First-principles data

Task: estimate the DFT-r2SCAN result for Mg3Cu2H (space group No. 139).
Answer: volume per atom 14.2 Å3/atom

Task: estimate the DFT-PBEsol result for ZrTaCo2Ni2 (space group No. 44).
Answer: volume per atom 12.8 Å3/atom

Task: estimate the DFT-r2SCAN result for WSi (space group No. 129).
Answer: volume per atom 14.0 Å3/atom

Q: What does DFT-r2SCAN give for Mo3C2 (space group No. 70)?
A: The volume per atom is 11.6 Å3/atom.

Task: estimate the DFT-r2SCAN result for ScTaGe (space group No. 129).
Answer: volume per atom 18.9 Å3/atom

Q: What does DFT-r2SCAN give for ScAg3In2 (space group No. 189)?
A: The volume per atom is 19.9 Å3/atom.

Q: What does DFT-r2SCAN give for Mo5Ge3 (space group No. 140) (ε_[001] = -0.75%, uniaxial)?
A: The volume per atom is 15.0 Å3/atom.

Task: estimate the DFT-r2SCAN result for Ca4ZnO5 (space group No. 12).
Answer: volume per atom 12.9 Å3/atom

Task: estimate the r2SCAN+rVV10 result for Ba3PdO4 (space group No. 62).
Answer: volume per atom 17.8 Å3/atom

Task: estimate the DFT-r2SCAN result for BaSr2Mg2In2 (space group No. 166).
Answer: volume per atom 36.2 Å3/atom

Q: What does DFT-r2SCAN give for CuV3(PO4)6 (space group No. 146)?
A: The volume per atom is 12.4 Å3/atom.

Task: estimate the PET-OMat-S (machine-learned potential) result for HfCuSn (space group No. 194).
Answer: volume per atom 18.5 Å3/atom

Task: estimate the DFT-r2SCAN result for Zr2N (space group P-31m).
Answer: volume per atom 16.0 Å3/atom

Task: estimate the DFT-r2SCAN result for Sc5HfN4 (space group C2/m).
Answer: volume per atom 14.0 Å3/atom

Q: What does DFT-r2SCAN give for Sc4AuC2S (space group P-6m2)?
A: The volume per atom is 16.1 Å3/atom.

Task: estimate the r2SCAN-L result for monoclinic Ga2S3 (space group No. 9).
Answer: volume per atom 22.0 Å3/atom
When it is measured, the volume is 21.34 Å³/atom (294 K, diffraction).

Task: estimate the MACE-MPA-0 (machine-learned potential) result for Co2Pd2Ni (space group No. 107).
Answer: volume per atom 12.9 Å3/atom

Q: What does r2SCAN+rVV10 give for C12H16CaN12O16Rb2 (space group No. 12)?
A: The volume per atom is 10.1 Å3/atom.

Task: estimate the r2SCAN+rVV10 result for PdTe2 (space group No. 36).
Answer: volume per atom 25.6 Å3/atom
In experiments on PdTe2 (P-3m1), the volume is 23.90 Å³/atom (113 K, diffraction).

Task: estimate the DFT-r2SCAN result for In5GaAs6 (space group No. 156).
Answer: volume per atom 27.6 Å3/atom

Q: What does DFT-r2SCAN give for Ba2CuAu (space group No. 194)?
A: The volume per atom is 38.3 Å3/atom.

Q: What does PET-OMAD-S (machine-learned potential) give for Ti2AuC (space group No. 160)?
A: The volume per atom is 13.5 Å3/atom.

Task: estimate the DFT-r2SCAN result for AuHf30SnC15TeBr28 (space group No. 8).
Answer: volume per atom 24.1 Å3/atom

Task: estimate the DFT-r2SCAN result for TaRu3Al2 (space group No. 65).
Answer: volume per atom 14.1 Å3/atom